Computed values

* SrPt2 (P6/mmm): PBE volume 24.2 Å³/atom
* cubic NaTaO3 (Pm-3m): r2SCAN formation energy -2.87 eV/atom; vs observed: NaTaO3 (orthorhombic perovskite, Pnma): formation enthalpy -1378 kJ/mol, or -2.856 eV/atom (powder, 298 K, oxide melt solution calorimetry with thermochemical cycle)
* LuYMgCd (F-43m): r2SCAN net magnetic moment 0.00 μB/atom
* TlRe$_3$Se$_4$Cl$_2$ (P$\bar{1}$): r2SCAN+rVV10 density 8.09 g/cm³, energy above competing phases -2 meV/atom, cohesive energy 4.70 eV/atom
* GeSb2S2Te2 (R3m), sheet, 1 layer: rVV10 cleavage energy 0.39 J/m2
* K$_4$CdP$_2$ (R$\bar{3}$m): HSE06 calculated least direct gap 1.62 eV
* La$_2$MgNiO$_6$ (R$\bar{3}$): PBE density 6.47 g/cm³, cohesive energy 5.86 eV/atom
* LaIrSe (P4/nmm): r2SCAN density 9.43 g/cm³, cohesive energy 5.64 eV/atom, states at Fermi level 0.429 per eV per atom
* VSe (vanadium(II) selenide) (P6$_3$/mmc): LDA (remark: not the ground state; doubtful) mean Fermi velocity 2.310 10⁵ m/s
* Ga$_2$AlP$_2$As (I$\bar{4}$m2): PET-OMAD-S (machine-learned potential) elastic constant C44 55.61 GPa, Poisson's ratio (Hill average) 0.263, Vickers hardness (empirical estimate) 6.351 GPa, longitudinal speed of sound in a polycrystal 5.728 km/s, transverse speed of sound in a polycrystal 3.248 km/s, elastic Debye temperature 389.4 K
* rhombohedral gallium trifluoride: r2SCAN+rVV10 density 4.73 g/cm³, cohesive energy 4.37 eV/atom; vs observed: density 4.47 g/cm³ (rhombohedral), cohesive energy 4.35 eV per atom (heats of formation)
* KBaPo$_3$ (Cmcm): r2SCAN+rVV10 volume 44.1 Å³/atom